Q: What does r²SCAN give for Ga8 Rh1 Sc2 (space group P4/mmm)?
A: The scandium 3d occupation number per atom is 2.1, the occupied Sc 3d band center relative to the Fermi level is -2.38 eV, the rhodium 4d occupation number per atom is 8.4, the occupied Rh 4d band center relative to the Fermi level is -3.37 eV, the gallium 4s occupation number per atom is 1.1 and the occupied Ga 4s band center relative to the Fermi level is -6.74 eV.

Task: estimate the r2SCAN shifted to the HSE06 gap result for Ga1 Ge1 Li1 O4 (space group R-3).
Answer: long-wavelength limit of the optical refractive index n∞ 1.68, electronic contribution to the dielectric constant 2.82, refractive index at 589 nm 1.70, optical birefringence (λ → ∞) 0.020, birefringence at a wavelength of 589 nm 0.020 and Abbe value 47

Q: What does DFT-LDA give for Ga5 In1 Sb6 (space group R3) (+2% biaxial strain in (0001), no Poisson relaxation)?
A: The strain energy is 9.114 meV per atom and the direction-averaged in-plane stress σip (positive for tension) is 2.429 GPa.

Task: estimate the HSE06+SOC result for p-type carriers in Cs2 Ge1 Se4 (space group C2/m).
Answer: 600 K Seebeck coefficient when doped to 1e+18 carriers per cubic centimeter 627 uV/K, 600 K Seebeck coefficient when doped to 1e+19 carriers per cubic centimeter 429 uV/K, 600 K Seebeck coefficient when doped to 1e+20 carriers per cubic centimeter 233 uV/K and 600 K Seebeck coefficient when doped to 1e+21 carriers per cubic centimeter 50 uV/K

Q: What does r2SCAN+rVV10 give for RbScIn2Br6 (space group R-3)?
A: The distance between the nearest scandium and bromine atoms is 2.64 Å, the distance between the nearest indium and bromine atoms is 3.16 Å and the distance between the nearest rubidium and bromine atoms is 3.34 Å.

Task: estimate the r2SCAN with HSE06 band edges result for F on O's site in Ca2(Se2O5)(SeO3) (space group P-1) (site 2i at 0.25 0.07 0.96).
Answer: no. of unpaired e⁻ (charge +1) 0.00, no. of unpaired e⁻ (charge 0) 1 and no. of unpaired e⁻ (charge -1) 0.00

Task: estimate the r²SCAN result for Bi5 Cu4 S10 (space group C2/m).
Answer: stiffness coefficient c44 19.0 GPa, stiffness coefficient c55 26.5 GPa, stiffness coefficient c66 13.9 GPa, stiffness coefficient c15 -2.9 GPa, stiffness coefficient c25 -3.1 GPa and stiffness coefficient c35 -4.5 GPa

Task: estimate the r2SCAN+rVV10 result for Ga1 In1 Se4 Zn1 (space group I-4).
Answer: average vibrational frequency of the zinc atoms 143 cm-1, average vibrational frequency of the indium atoms 127 cm-1, average vibrational frequency of the gallium atoms 177 cm-1 and average vibrational frequency of the selenium atoms 152 cm-1

Task: estimate the r²SCAN result for Fe2NbGa (space group P4/mmm).
Answer: perceptual lightness L* 81, CIE a* -1, colour coordinate b* 3 and CIELAB chroma C* 4

In experiments on Ge2Sb2Te5 (P-3m1), the density is 6.35 g/cm³ (trigonal, single crystal, X-ray density).
Q: What does HSE06+D3 give for trigonal GST-225?
A: The volumetric mass density is 6.46 g cm⁻³ and the E_compound − E_competing phases is 20 meV per atom.

Measurements on TaTe2 (monoclinic, C2/m) find a density of 9.4 g/cm³ (298 K).
Q: What does r2SCAN+rVV10 give for tantalum(IV) telluride (space group R3m)?
A: The modulus of rigidity (G) is 25.2 GPa, the modulus of elasticity in tension is 61.3 GPa, the ν is 0.22, the volumetric mass density is 8.75 g cm⁻³, the bulk modulus B is 29.6 GPa and the universal anisotropy factor AU is 2.3.

Q: What does GW (G0W0 from r2SCAN) give for Al2PSb (space group R3m)?
A: The calculated minimum direct energy gap is 1.360 eV.

Task: estimate the r2SCAN+U result for Fe1 La2 Mn1 O6 (space group C2/m).
Answer: stiffness coefficient c46 -17.4 GPa

Task: estimate the rev-vdW-DF2 result for ordered In0.875Ga0.125Se0.5S0.5 (space group P3m1).
Answer: volume per atom 28 Å³/atom

Q: What does HSE06+SOC give for p-type carriers in ordered BaHf0.125Ti0.875O3 (space group I4mm)?
A: The 600 K Seebeck coefficient when doped to 1e+18 carriers per cubic centimeter is 712 uV/K, the 600 K Seebeck coefficient when doped to 1e+19 carriers per cubic centimeter is 514 uV/K, the 600 K Seebeck coefficient when doped to 1e+20 carriers per cubic centimeter is 317 uV/K and the 600 K Seebeck coefficient when doped to 1e+21 carriers per cubic centimeter is 127 uV/K.

Task: estimate the r2SCAN+rVV10 result for NaYbP2S6 (space group P-1).
Answer: ytterbium 5d occupation number per atom 1.5, ytterbium 4f occupation number per atom 13.5, occupied Yb 4f band center relative to the Fermi level -0.43 eV, phosphorus 3p occupation number per atom 2.9, sulfur 3p occupation number per atom 4.5 and occupied S 3p band center relative to the Fermi level -4.20 eV

Task: estimate the HSE06+SOC result for As1 In1 Se3 (space group C2/m).
Answer: σ/τ (undoped, 600 K) 0.0031 ×10¹⁸ per Ω m s and σ/τ (undoped, 900 K) 0.080 ×10¹⁸ per Ω m s

Q: What does r2SCAN+SOC give for As1 Be1 P1 Sn1 (space group Cc)?
A: The energy separation between the VBM and the split-off band is 0.21 eV, the spin-orbit-induced spin splitting in the valence band is 14 meV, the valence-band spin-splitting constant is 0.44 eV Å and the conduction-band spin splitting Δc is 2 meV.

Task: estimate the GGA-PBEsol result for Al2 In1 P2 Sb1 (space group I-4m2).
Answer: B0 67 GPa

Task: estimate the r²SCAN result for Zr8RhPd3 (space group P4/mmm).
Answer: absorptive part of the interband relative permittivity at 0.5 eV 47, absorptive part of the interband relative permittivity at 0.75 eV 43, absorptive part of the interband relative permittivity at 1 eV 41, absorptive part of the interband relative permittivity at 1.25 eV 30, absorptive part of the interband relative permittivity at 1.5 eV 31 and absorptive part of the interband relative permittivity at 2 eV 27

Task: estimate the rVV10 result for C44H34N2Se6 (space group P-1).
Answer: volume per atom 10 Å³/atom

Q: What does r²SCAN give for Li3 Mg2 Se6 U1 (space group C2/m)?
A: The energy above hull (E_hull) is 0.0 meV per atom, the cohesion energy is 3.86 eV per atom, the volumetric mass density is 5.08 g cm⁻³ and the DFT+SOC formation energy is -1.471 eV per atom.

Task: estimate the r²SCAN result for Cu3Au-type Ag3Au.
Answer: absorptive part of the interband relative permittivity at 3 eV 3.2 and absorptive part of the interband relative permittivity at 5 eV 4.3

Q: What does r²SCAN give for Ge1 Se8 V4 (space group I-4m2)?
A: The germanium 4s occupation number per atom is 1.4, the occupied Ge 4s band center relative to the Fermi level is -9.70 eV, the germanium 4p occupation number per atom is 2.1, the vanadium 3d occupation number per atom is 3.7, the occupied V 3d band center relative to the Fermi level is -1.92 eV and the selenium 4p occupation number per atom is 4.5.

Q: What does r2SCAN with HSE06 band edges give for C49-TiSi2 on Si(111) (remark: this method failed its lab check)?
A: The electron injection barrier is 0.47 eV and the hole injection barrier is 0.65 eV.

Experiment gives NiGa2O4 (alloy, Fd-3m) a band gap of 3.8 eV (film, spectroscopic ellipsometry).
Task: estimate the GW (G0W0 from r2SCAN) result for inverse spinel nickel gallium oxide (space group Imma).
Answer: calculated bandgap 3.0 eV

Task: estimate the r2SCAN+SOC result for Rh2MnAl (space group P4/mmm).
Answer: Rh orbital moment for magnetization along [1 −1 0] -0.003 μ_B and μ_orb of Rh (spins ∥ c) 0.001 μ_B

Q: What does r2SCAN+U give for SrUMoO6 (space group C2/c)?
A: The separation of the two highest valence bands in the VBM spin channel is 0.00 eV.

Q: What does r²SCAN give for Cu1 Ir4 La2 P3 (space group P-4m2)?
A: The La-5d N(EF) per eV per La atom is 0.34, the La-4f N(EF) per eV per La atom is 0.067, the Ir-5d N(EF) per eV per Ir atom is 0.31, the Cu-3d N(EF) per eV per Cu atom is 0.14 and the P-3p N(EF) per eV per P atom is 0.17.

Task: estimate the r2SCAN+rVV10 result for Ag1 F6 Ge1 (space group P-1).
Answer: B0 40 GPa

Q: What does r²SCAN give for Cu1 In1 Mg2 S4 (space group I-42m) (temperature: 300 K)?
A: The phononic part of the thermal conductivity is 8.2 W/(m·K), the isotopically pure κph is 8.3 W/(m·K), the lattice thermal conductivity including grain-boundary scattering (100 nm grains) is 4.0 W/(m·K), the lattice contribution to the thermal diffusivity is 4.9 mm²/s, the constant-volume volumetric heat capacity ρc_v is 1.69 MJ/(m³ K) and the anharmonic phonon line width in % of frequency (heat-capacity-weighted average) is 2.4.

Q: What does r2SCAN+rVV10 give for the fcc gold (111)/tetragonal thallium tetrafluoroaluminate (001) interface (remark: this method failed a lab check: work of separation)?
A: The work of separation per unit area is 0.443 J/m2.